{"compound": "Lu2InSn3O6", "space_group": "C2/m", "system": "-3% biaxial strain in the (010) plane, other dimensions held", "method": "DFT (PBEsol)", "lowest zone-centre optic mode frequency (negative when imaginary) [1/cm]": 27.63}
{"compound": "rhombohedral MgSc2S4", "space_group": "R-3m", "method": "HSE06+D3", "V/N [A^3/atom]": 24, "lab value": "MgSc2S4 (Fd-3m): volume = 21.43 Å³/atom (diffraction)"}
{"compound": "triclinic Cd6TeS5", "space_group": "P1", "method": "optB88-vdW", "remark": "doubtful: it includes the strain energy of another functional's geometry", "ΔE_mix vs. P3121 CdTe and P3121 CdS [meV/atom]": 22.50}
{"compound": "monoclinic BaSe2", "space_group": "C2/m", "method": "r2SCAN+rVV10 shifted to the HSE06 gap", "computed absorption onset energy minus bandgap [eV]": 0.00, "direct absorption onset at α = 10 μm⁻¹ [eV]": 1.58, "theoretical maximum power conversion efficiency of a 0.5 μm thick solar cell from direct absorption [%]": 32.4}
{"compound": "tetragonal FeCoSn4", "space_group": "I422", "method": "DFT (r2SCAN)", "net magnetization [Bohr magnetons per atom]": 0.0}
{"compound": "tetragonal Be2GeSiP4", "space_group": "I-4", "method": "r2SCAN+rVV10", "volumetric mass density [g/cm3]": 2.97, "energy above the lowest-energy combination of other phases [meV/atom]": 0, "E_coh per atom [eV/atom]": 4.25}
{"compound": "Cs2RbRhCl6", "space_group": "Fm-3m", "method": "r2SCAN+rVV10 shifted to the HSE06 gap", "direct absorption onset at α = 10 μm⁻¹ [eV]": 5.13, "α_direct at λ = 589 nm [per μm]": 0.00, "theoretical maximum power conversion efficiency of a 0.5 μm thick solar cell from direct absorption [%]": 0.2}
{"compound": "Fe4CoGa2", "space_group": "R-3m", "method": "DFT (r2SCAN)", "CIELAB lightness": 78, "a* value": 0.00, "b* value": 7, "chroma in the CIE L*a*b* colour space": 7}